Computed values

## monoclinic Li₄InSbO₆ (C2)
r2SCAN results
energy of formation: -2.0 eV per atom

## Tm-123 (Ba₂TmCu₃O₇)
r2SCAN results
net moment without 4f moments: 0.00 μB per formula unit

## monoclinic Cd₃Se₂S (Cc), point defect S_Cd, site 4a: 0.02 0.42 0.01
HSE06 results
transition level above valence band (+2/+1): 0.20 eV
transition level below conduction band (+2/+1): 1.49 eV
transition level above valence band (+1/0): 0.37 eV
transition level below conduction band (+1/0): 1.32 eV
transition level above valence band (0/-1): 1.44 eV
transition level below conduction band (0/-1): 0.25 eV

## LuGaHfO5 (Pnma)
r2SCAN results
volume: 12 Å³ per atom

## MgSn2Sb2 (C2)
r2SCAN results
volume: 35 Å³ per atom

## orthorhombic Ca₂Pt₂ZnAl (Ibam)
r2SCAN results
states at the Fermi level: 0.42 per eV per atom

## Hf4C3As (P63/mmc)
r2SCAN results
band centre from the Fermi level (filled shells, As 4p): -3.40 eV

## ThN(111)/hexagonal GaN(0001)A Schottky contact
r²SCAN+rVV10 with HSE06 band edges results
remark: this method failed a lab check: a barrier's change between two metals on one substrate
electron barrier: 1.68 eV
hole barrier: 1.52 eV

## trigonal TaNb₂V₂N₅ (P3m1)
SevenNet-l3i5 (machine-learned potential) results
lowest optical phonon at the zone centre (negative if imaginary): 30.92 cm⁻¹

## tetragonal Ba₇Bi₂SbO₂ (I4/mmm)
r²SCAN+rVV10 results
energy of formation: -1.8 eV per atom

## Pt2GaAl2Ge (Pnma)
r2SCAN results
energy of formation: -0.7 eV per atom

## TaMoN(001) grown on AlP(110)
r²SCAN+rVV10 results
shortest distance across: 2.65 Å
interface dipole: -2.17 eV

## D022 VNi₃
PBEsol results
lowest optical phonon at the zone centre (negative if imaginary): 214.2 cm⁻¹

## tetragonal Zr₂WC₂ (P4/mbm)
vdW-DF3-opt1 results
density of states within about 0.2 eV of the Fermi level: 0.245 states/eV per atom

## Ibam Ba2ZnAs2(110) on Fm-3m Rb2Te(110)
r²SCAN+rVV10 results
work of separation: 0.463 J/m²
shortest distance across: 3.33 Å
interface dipole: -0.253 eV

## monoclinic MnFeSi₂ (P2₁)
r²SCAN+DMFT at 600 K with a fixed double counting, paramagnetic results
paramagnet's gap by DMFT: 0.0 eV
largest instantaneous local moment along one axis by DMFT: 1.85 μB
lasting local moment by DMFT: 0.47 μB

## rhombohedral YbAl₃(BO₃)₄ (R32), temp. 300 K
r2SCAN results
lattice thermal conductivity: 5.8 W/(m K)
isotopically pure lattice thermal conductivity: 5.9 W/(m K)
lattice thermal conductivity in 100 nm grains: 5.1 W/(m K)
lattice thermal diffusivity: 2.1 mm²/s
isochoric heat capacity: 2.72 MJ/(m³ K)
heat capacity weighted anharmonic linewidth percent of frequency: 1.5

## GaSb0.889P0.111 (F-43m), random alloy
HSE06 results
calculated band gap with spin-orbit coupling: 0.72 eV
calculated gap bowing: 1.86 eV

## monoclinic Mo₅Cr₁₁ (Pm)
r2SCAN results
resistivity times mean free path along worst axis: 29.8 ×10⁻¹⁶ Ω m²
spin polarisation of current: 1 %

## trigonal NaTlNiCl₆ (P-31c)
r²SCAN+U+rVV10 shifted to the HSE06 gap results
onset of direct absorption at 1 per μm: 3.69 eV
calculated onset above band gap: 0.18 eV
onset of direct absorption at 10 per μm: 3.85 eV
direct absorption at 589 nm: 0.00 per μm
efficiency of an ideal solar cell 0.5 μm thick by direct absorption: 0.7 %

## zinc-blende BP (F-43m)
r2SCAN results
bulk modulus: 170 GPa
expt.: bulk modulus 172 GPa

## NiTe2 (Pa-3), (100) surface, ending in Te over Ni
r2SCAN results
work function: 4.7 eV
expt.: NiTe2 (P-3m1): work function 4.5 eV (single crystal, (0001) face, 300 K, low-energy cutoff in two-photon photoemission)

## orthorhombic Ba₅Nb₂O₁₀ (0 1 0) surface (Cmc2₁), top layer a half-occupied layer of Ba, then a half-occupied layer of Ba and O
r2SCAN results
outer atoms move out from slab middle (Ba): -0.19 Å

## rhombohedral SrTc₂O₈ (R-3)
r2SCAN results
electron mass (in the ab plane): 3.7 m_e
electron mass (along c): 2.6 m_e

## cubic TiAgCu₄ (F-43m), [001]–[110] shear strain: +4.5%
r2SCAN results
lowest optical phonon at the zone centre (negative if imaginary): 93.26 cm⁻¹

## rhombohedral Rb₁₂PaO₇ (R-3)
r²SCAN+rVV10 results
energy above hull: 33 meV/atom
cohesive energy: 3.39 eV/atom
density: 3.10 g/cm³
formation energy with spin-orbit coupling: -1.560 eV/atom

## trigonal Cs₃Cu₂MnCl₉ (P-3m1)
r²SCAN+U+rVV10 results
volume: 24 Å³ per atom

## tetragonal VFe (P4/nmm)
AM05 results
net moment: 0.7 μB per atom
expt.: VFe (Pm-3m): saturation moment per atom 0.41 μB (saturation magnetisation)

## tetragonal Hf₃Si (I4/mmm)
r2SCAN results
unscreened plasma energy of free electrons: 4.09 eV
least unscreened plasma energy over polarisations: 3.45 eV
lowest plasmon: 17.40 eV
plasmonic quality −ε1/ε2 at 633 nm: 0.04
sunlight absorbed by an opaque piece: 41 %
daylight through a 10 nm film: 25 %

## tetragonal Cd₂SnSiAs₄ (I-42m), electrons in the conduction band
r²SCAN + spin-orbit coupling results
remark: The undoped crystal's own electrons and holes change the coefficient by 10 μV/K or more up to 10¹⁹ per cm³ at 300 K, up to 10¹⁹ at 600 K and up to 10²⁰ at 900 K, and the second set's often at heavier doping and lower temperature too. Those values hang on the gap, and on giving electrons and holes the same relaxation time. r2SCAN usually makes a gap too narrow
Seebeck coefficient at 300 K (doping 1e+18 per cm³): -72 μV/K
Seebeck coefficient at 300 K (doping 1e+19 per cm³): -128 μV/K
Seebeck coefficient at 300 K (doping 1e+20 per cm³): -52 μV/K

## CaP (P-62m), (11-20) surface, ending in 2 Ca over Ca and 6 P, from the bulk band edges
r2SCAN results
remark: The ionisation energy lies outside the usual range, so it may be wrong
surface electron affinity: 1.5 eV

## tetragonal SrAu₂Ge₂ (P4/nmm)
r2SCAN results
interband ε2 (3 eV): 9.4
interband ε2 (5 eV): 7.1